Calculated properties

1. Cs2KGdF6 in #87: r2SCAN meta-GGA energy above hull 0.0 meV/atom, cohesive energy 4.70 eV/atom, density 4.46 g/cm³
2. NaLi2LaBi2 in #164: sX-LDA (remark: doubtful: the gap is so narrow that the bands may be crossed or inverted) calculated smallest direct gap 0.909 eV
3. V2Te2O7F2 in #2: r2SCAN+U+rVV10 mean on site force constant (V) 522 N/m, mean on site force constant (Te) 409 N/m, mean on site force constant (O) 250 N/m, mean on site force constant (F) 125 N/m
4. Ca2ZnPN in #11: r2SCAN meta-GGA mean longitudinal polar phonon 47 meV
5. P63/mmc Sc2O2S(0001) on I41/amd LuVO4(100): r2SCAN+rVV10 with HSE06 band edges valence offset (film less substrate) 1.99 eV, conduction offset (film less substrate) 0.82 eV
6. HfPt2Au in #139, -1% biaxial strain parallel to (001): HSE06 hybrid DFT lowest optical phonon at the zone centre (negative if imaginary) 109.9 cm⁻¹
7. Rh3SnBi2 in Cmcm, (010) surface: r2SCAN meta-GGA work function 4.40 eV
8. BaCuP in #194: r2SCAN meta-GGA sunlight absorbed by an opaque piece 63 %, daylight through a 10 nm film 34 %, width of hyperbolic range 0.00 eV, mean interband ε2 from 800 to 2500 nm 1.0
9. monolayer MoTe2 on Ga(010): r2SCAN+rVV10 with HSE06 band edges (remark: this method failed a lab check: a barrier's change between two contacts, against spectra) electron barrier 0.494 eV, hole barrier 0.882 eV
10. Sr2RhZn in #160: DFT (PBEsol) lowest optical phonon at the zone centre (negative if imaginary) 76.28 cm⁻¹, resistivity from phonons at 300 K (in the basal plane) 17.84 μΩ cm, resistivity from phonons at 300 K (along c) 21.49 μΩ cm, electron-phonon coupling constant λ 0.244, electrons' mean free path at 300 K 9.782 nm
11. CuN3 in I41/amd, electrons: HSE06 with spin–orbit coupling Seebeck coefficient at 900 K (doping 1e+18 per cm³) -664 μV/K, Seebeck coefficient at 900 K (doping 1e+19 per cm³) -467 μV/K, Seebeck coefficient at 900 K (doping 1e+20 per cm³) -286 μV/K, Seebeck coefficient at 900 K (doping 1e+21 per cm³) -146 μV/K
12. Zr2Fe3Al in #194: DFT (PBEsol) (remark: the magnetic order is undecided) largest atomic moment 1.50 μB, magnetisation 0.00 T, size of the spin polarisation at Fermi level 0.00 %, lead of parallel spins over the best other order -1 meV per magnetic atom
13. Sc5P4S in #139, P = 9 GPa: r2SCAN+rVV10 volume 17.1 Å³/atom
14. a-Ge13Te36Se51 (at.%): r2SCAN+rVV10 (remark: a learned potential made the glass; this method failed its lab check; its conductivities tend to be low) Allen-Feldman thermal conductivity (100 K) 0.117 W/(m K), Allen-Feldman thermal conductivity (150 K) 0.121 W/(m K), Allen-Feldman thermal conductivity (200 K) 0.122 W/(m K), Allen-Feldman thermal conductivity (250 K) 0.123 W/(m K), Allen-Feldman thermal conductivity (400 K) 0.124 W/(m K), Allen-Feldman thermal conductivity (500 K) 0.124 W/(m K)
15. R-diniobium pentoxide in #12, native Nb interstitial: HSE06 hybrid DFT transition level above valence band (+5/+4) 2.57 eV, transition level below conduction band (+5/+4) 1.24 eV, transition level above valence band (+4/+3) 2.94 eV, transition level below conduction band (+4/+3) 0.87 eV, transition level above valence band (+3/+1) 3.07 eV, transition level below conduction band (+3/+1) 0.75 eV
16. KRh2SbP in #107: r2SCAN meta-GGA mean interband ε2 from 800 to 2500 nm 8.3
17. Ba2BiScO6 in #225: r2SCAN meta-GGA electron Frohlich coupling 2.05, electron polaron binding 125 meV, electron polaron mass 0.81 m_e, hole Frohlich coupling 3.75, hole polaron binding 234 meV, hole polaron mass 4.8 m_e
18. TlCu(SO4)(OH) in P21/m: r2SCAN+rVV10 elastic constant (C46) -0.2 GPa
19. PdNiAu2Sn4 in P2/m, Al substituting for Sn (6-fold site), 1 in 16: r2SCAN+SOC density of states within about 0.4 eV of the Fermi level 0.395 states/eV per atom
20. Na2Cu3Ge4O12 in #2, at a temperature of 600 K: r2SCAN meta-GGA cubic forces at classical thermal displacements percent of harmonic 23, four phonon percent of heat carrying phonons scattering 30, tunnelling percent of conductivity 42
21. SrCuZnGa2 in I-4m2: PET-OMAD-S (machine-learned potential) lowest optical phonon at the zone centre (negative if imaginary) 47.75 cm⁻¹
22. P4/mbm Nb3B2(100) on Im-3m Ta(110): r2SCAN+rVV10 work of separation 5.03 J/m², shortest distance across 2.28 Å, contact potential -0.43 eV
23. GdCrIrO6 in #163: r2SCAN+U formation energy -2.14 eV/atom
24. marcasite-type ruthenium diarsenide in #58: HSEsol calculated band gap 0.95 eV [experiment: band gap = 0.69 eV (powder, temperature-dependent resistivity)]